First-principles data

At the GFN1-xTB (tight binding) level, C₅Si₄W (R3m, No. 160) shows a density of states within about 0.2 eV of the Fermi level of 0.203 states/eV per atom.
At the DFT-LDA level, AuFe (P4/nmm, No. 129) shows a density of states within about 0.2 eV of the Fermi level of 0.771 states/eV per atom, a mean Fermi velocity of 3.743 10⁵ m/s, a spin polarisation near the Fermi level of -52.04 % and a largest spin moment on one atom of 2.531 μB. In the lab, AuFe (P4/mmm) shows an ordered moment of 2.5 μB (film, for Fe).
At the SCAN level, CGaSc₂Ti (P4/mmm, No. 123) shows a density of states within about 0.2 eV of the Fermi level of 0.453 states/eV per atom.
According to vdW-DF3-opt2, Sn3S2Te4 (P3m1) (on the lattice of Zr3S2Te4) has a density of states within about 0.2 eV of the Fermi level of 0.581 states/eV per atom.
According to BEEF-vdW, TiAgGe2 (P4/nmm) has a density of states within about 0.2 eV of the Fermi level of 0.521 states/eV per atom.
At the DFT (PBEsol) level, a (010)-oriented surface of SZr₃ (Cmcm, No. 63) (t_film = 5.0 Å) shows a density of states within about 0.2 eV of the Fermi level of 1.391 states/eV per atom.
At the MN12-L level, MgYNi4 (F-43m) (+2% uniaxial strain along [110]) shows a density of states within about 0.2 eV of the Fermi level of 0.623 states/eV per atom.
At the r2SCAN meta-GGA level, AgAlNi (Cmcm, No. 63) (remark: doubtful: it relaxed to a cell whose proportions differ from the given one's by over 8%) shows a density of states within about 0.2 eV of the Fermi level of 0.373 states/eV per atom, a shear modulus (Hill average) of 39.25 GPa, a Young's modulus (Hill average) of 103.4 GPa, a Poisson's ratio (Hill average) of 0.318, a longitudinal speed of sound in a polycrystal of 4.439 km/s and a transverse speed of sound in a polycrystal of 2.295 km/s.
At the DFT (PBEsol) level, Nb₅Ni (P4/mmm, No. 123) shows a density of states within about 0.2 eV of the Fermi level of 1.174 states/eV per atom, a shear modulus (Hill average) of 32.24 GPa, a Young's modulus (Hill average) of 91.53 GPa, an elastic constant C11 of 244.8 GPa, an elastic constant C12 of 186.5 GPa and an elastic constant C13 of 143.8 GPa.
At the vdW-DF-cx level, L11 AgPd shows a density of states within about 0.2 eV of the Fermi level of 0.473 states/eV per atom and a mean Fermi velocity of 6.625 10⁵ m/s.
According to r2SCAN+SOC, L21 Co₂FeGa has a density of states within about 0.2 eV of the Fermi level of 0.393 states/eV per atom, a largest spin moment on one atom of 2.920 μB and a largest orbital moment on one atom, in size of 0.041 μB.
According to PBEsol+U, Cr₂La₂O₃Te₂ (I4/mmm, No. 139) (remark: not the ground state) has a density of states within about 0.2 eV of the Fermi level of 0.115 states/eV per atom, a spin polarisation near the Fermi level of 100 % and a largest spin moment on one atom of 3.786 μB.
According to vdW-DF-cx, Au2P2Se3S (P1) has a density of states within about 0.2 eV of the Fermi level of 0.225 states/eV per atom.
According to HISS, SSe₃Si₂ (Fmm2, No. 42) (remark: doubtful: it relaxed to a cell whose proportions differ from the given one's by over 8%) has a density of states within about 0.2 eV of the Fermi level of 0.057 states/eV per atom.
At the HSE12 level, Al₄NbRuTi₂ (Pmmm, No. 47) shows a density of states within about 0.2 eV of the Fermi level of 0.386 states/eV per atom.
At the DFT (PBEsol) level, Mo₃Ti (Fm3̄m, No. 225) ((111)-plane biaxial strain: +3%, cell clamped out of plane) shows a density of states within about 0.2 eV of the Fermi level of 0.843 states/eV per atom, a mean Fermi velocity of 5.376 10⁵ m/s, an energy relative to the unstrained cell of 39.44 meV/atom and a mean in-plane stress, positive in tension of 13.38 GPa.
At the DFT (PBEsol) level, a (100)-oriented surface of Al₂GaV₅ (I4/mmm, No. 139) (t_film = 5.5 Å) shows a density of states within about 0.2 eV of the Fermi level of 0.896 states/eV per atom.
At the WC level, AuGeP (R3m) shows a density of states within about 0.2 eV of the Fermi level of 0.379 states/eV per atom and a mean Fermi velocity of 9.619 10⁵ m/s.
According to WC, CoFeGeRe (F4̄3m, No. 216) has a density of states within about 0.2 eV of the Fermi level of 0.893 states/eV per atom, a mean Fermi velocity of 2.314 10⁵ m/s, a spin polarisation near the Fermi level of 16.61 % and a largest spin moment on one atom of 1.588 μB.
At the r2SCAN meta-GGA level, AlMo₅W₃ (Imm2, No. 44) shows a density of states within about 0.2 eV of the Fermi level of 0.494 states/eV per atom.
According to r2SCAN+SOC, LuGeS (P4/nmm) has a density of states within about 0.2 eV of the Fermi level of 0.268 states/eV per atom.
According to WC, In₂Ir₂La (I4/mmm, No. 139) has a density of states within about 0.2 eV of the Fermi level of 0.539 states/eV per atom.
According to r2SCAN meta-GGA, Au₂BaInZn (I4̄m2, No. 119) has a density of states within about 0.2 eV of the Fermi level of 0.513 states/eV per atom, a Drude plasma energy (mean over directions) of 5.117 eV, a Drude plasma energy (in the basal plane) of 5.602 eV, a Drude plasma energy (along c) of 3.974 eV, a resistivity times mean free path, ρλ (mean over directions) of 14.63 10⁻¹⁶ Ω m² and a resistivity times mean free path, ρλ (in the basal plane) of 12.19 10⁻¹⁶ Ω m².
According to BLYP+SOC, CoCu2 (P-3m1) has a density of states within about 0.2 eV of the Fermi level of 0.738 states/eV per atom, a largest spin moment on one atom of 1.490 μB and a largest orbital moment on one atom, in size of 0.068 μB.